DFT results

formula  symmetry  case  theory  remark  result  observed
Er4Pt9Al24  P-1  -  r2SCAN  -  states at Fermi level with spin-orbit coupling 0.17 per eV per atom  -
rock salt CdSe  -  -  MS-PBEl  -  volume 23.3 Å³/atom  CdSe (P63mc): volume = 28.05 Å³/atom (diffraction)
Li2MnO2  P-3m1  -  r2SCAN+U  -  quadrupole coupling size (Mn) 2.30 MHz; highest NQR line (Mn) 0.675 MHz; field gradient Vzz (O) 0.47 ×10²¹ V/m²; field gradient's asymmetry (O) 0.10; quadrupole coupling size (O) 0.289 MHz; highest NQR line (O) 0.087 MHz  -
ScSbS₃  P2₁/m  -  r2SCAN+D3(BJ)  -  lattice constant a 6.803 Å; lattice constant b 3.740 Å; lattice constant c 9.086 Å; density 3.777 g/cm³; mean distance to the nearest neighbour 2.541 Å; β of the conventional cell 90.56 °  -
monoclinic HfO₂  -  Cu interstitial defect (Cuᵢ)  r2SCAN  -  transition level above valence band (+3/+2) 0.31 eV; transition level above valence band (+2/+1) 1.68 eV; transition level above valence band (+1/-1) 4.02 eV  -
Fe7Ni3  C2/m  (201) surface  r2SCAN  -  surface energy 2.37 J/m2  -
Cmcm TiSi2(010) on P-6m2 WN(10-12)  -  -  r2SCAN+rVV10  -  shortest distance across 2.46 Å  -
Dy₂Be₂GeO₇  P4̄2₁m  T/K = 300  r2SCAN  -  cubic forces at classical thermal displacements percent of harmonic 15; four phonon percent of heat carrying phonons scattering 9; tunnelling percent of conductivity 8  -
K₂TcI₆  P2₁/c  -  r2SCAN+rVV10  -  volume 38.2 Å³/atom  volume = 38.60 Å³/atom (diffraction)
Pd₈Al₂Ge  Immm  -  r2SCAN  -  mean interband ε2 from 800 to 2500 nm 41  -
Be₂STe  I4̄2d  -  GAM  doubtful  mean electron mass 0.39 m_e  -
Tl2SrCaBr6  R3  -  r2SCAN+rVV10  -  mean Bader charge (Tl) 0.71 e; mean Bader charge (Sr) 1.59 e; mean Bader charge (Ca) 1.57 e; mean Bader charge (Br) -0.76 e  -